Computed values

When ZrTi$_{2}$C in C2/m, No. 12 is calculated with r2SCAN, the average volume per atom is 16 Å3/atom. We ran rev-vdW-DF2 on PbZnSe$_{2}$ in Pmmn, No. 59 and found that its average volume per atom is 27 Å3/atom. We ran r2SCAN on TiRhPdPt in Pmmm and found that its average volume per atom is 15 Å3/atom. We ran r2SCAN on Zr$_{2}$PdPtGa$_{2}$ in P$\bar{6}$m2, No. 187 and found that its average volume per atom is 17 Å3/atom. We ran r2SCAN-L on VAg in P4/nmm, No. 129 (at 16 GPa) and found that its average volume per atom is 14 Å3/atom. When SrCoO$_{6}$Br in P312, No. 149 is calculated with LDA+U, the average volume per atom is 12 Å3/atom. We ran r2SCAN on PdSi$_{2}$ in C2/m, No. 12 and found that its average volume per atom is 16 Å3/atom. When corundum-type Yb$_{2}$S$_{3}$ is calculated with r2SCAN, the average volume per atom is 24 Å3/atom. In experiments on it, the volume is 24.20 Å³/atom (diffraction). We ran HSE12s on GeSi$_{10}$C in P3m1, No. 156 (-1% biaxial strain in the (0001) plane) and found that its average volume per atom is 18 Å3/atom. When GaAl4BP6 in Cm (+3% uniaxial strain along [010]) is calculated with PBEsol, the average volume per atom is 19 Å3/atom. We ran MS0 on In2Te in Cmcm (+2% biaxial strain in the (100) plane) and found that its average volume per atom is 31 Å3/atom. We ran PET-OMat-S (machine-learned potential) on Ba2ZnIn in P4/mmm and found that its average volume per atom is 38 Å3/atom.